Calculated properties

crystal  space group  system  theory  remark  result  lab value
WS3  P21/m  (10-2) surface  r²SCAN+rVV10  -  vacuum work function 5.75 eV  -
BeZn2S3  P3m1  +2% biaxial strain in the (10-10) plane  PBEsol  -  hole effective mass m_h* harmonically averaged over directions 0.442 mₑ; E_strained − E_unstrained 6.408 meV atom⁻¹; avg. in-plane stress (+ = tension) 3.001 GPa  -
YMg2  Fd-3m  -  r2SCAN  -  theoretical density 2.93 g/cm3; signed distance to the hull of all other phases (positive above) -7 meV atom⁻¹; cohesive energy 2.62 eV/atom; density of states at the Fermi level 0.96 per eV per atom  -
ZnAl2Te4  I-42m  -  r2SCAN  -  ε_elec from r2SCAN 6.82  -
Pt2Al3  P-3m1  -  PBEsol  -  formation energy from the elements -1.00 eV/atom  formation enthalpy -475 kJ/mol (quoted from the de Boer and Pretorius compilations)
Mg7Si2Sb2  Cmm2  -  r²SCAN+rVV10  -  calculated E_g 0.44 eV  -
Ge2SSe  Pmn21  neutral germanium antisite on the selenium site, 32-atom cell  LDA  -  calculated energy separation between the highest filled and lowest empty states 0.128 eV  -
2H-LiNbSe2  P63/mmc  -  HSE06  -  calculated E_g 1.02 eV  -
CuFeO2  P41212  -  r2SCAN  -  net spin moment 0.00 μB/atom  CuFeO2 (delafossite, rhombohedral, R-3m): saturation moment per atom 1.25 μB (powder, in a saturating field, 8 K, pulsed-field magnetization)
hexagonal elpasolite Cs2NaAlF6  -  -  PBEsol  -  thermal pressure coefficient at 300 K (PBEsol) 3.53 MPa/K  -
Ge4Te3Se  R3m  -  r²SCAN+rVV10  -  electron effective mass 0.34 mₑ  -
ZnSiN2  P3m1  at 3 GPa  LDA  -  average volume per atom 10.1 Å³ per atom  -
TaSiC2  P-4m2  -  LDA  -  electronic DOS in a window of about ±0.2 eV centered on the Fermi energy 0.237 states/eV per atom  -
WMoN2  Imm2  +1% uniaxial strain along [010], other dimensions held  PBEsol  -  calculated E_g 0.00 eV  -
TlAsO3  R-3  -  r²SCAN+rVV10  -  formation energy from the elements -1.29 eV/atom  -
KCu2CrCl6  R-3  -  PBE  -  average volume per atom 26.0 Å³ per atom  -
BaNdBi6  Fm-3m  -  r²SCAN+rVV10  -  signed distance to the hull of all other phases (positive above) 77 meV atom⁻¹  -
HfSn3Se6S2  -  two-dimensional crystal  PBE0@PBE  -  calculated minimum direct energy gap 1.641 eV  -
4H-PbI2  P63mc  sheet, 3 layers  PET-MAD-S 1.6+D3(BJ) (machine-learned potential)  -  energy of cleavage 0.19 J/m²  -
D022-TiNi3  -  -  r2SCAN  -  theoretical density 8.11 g/cm3; signed distance to the hull of all other phases (positive above) 66 meV atom⁻¹; cohesive energy 5.06 eV/atom; density of states at the Fermi level 0.58 per eV per atom  -
PbF2  P-62m  -  r2SCAN  without LO-TO splitting  highest phonon wavenumber at q = 0 (without LO–TO splitting) 366 cm-1  PbF2 (Fm-3m): highest zone-centre phonon 257 cm⁻¹ (300 K, Raman scattering)
Pb3Zr2N2S2  P-3m1  -  PBEsol  -  theoretical density 7.52 g/cm3; density of states at the Fermi level 0.47 per eV per atom  -
PH4Cl5  Cm  -  r²SCAN+D4  -  average volume per atom 22.5 Å³ per atom  -
spinel CdAl2O4  -  -  PBEsol  -  lowest optical phonon frequency at Γ (imaginary shown as negative) 136.5 cm-1; Tr(κ_L)/3 at 300 K 11.43 W/m·K; average κ_L at 300 K (isotopically pure) 11.56 W/m·K  -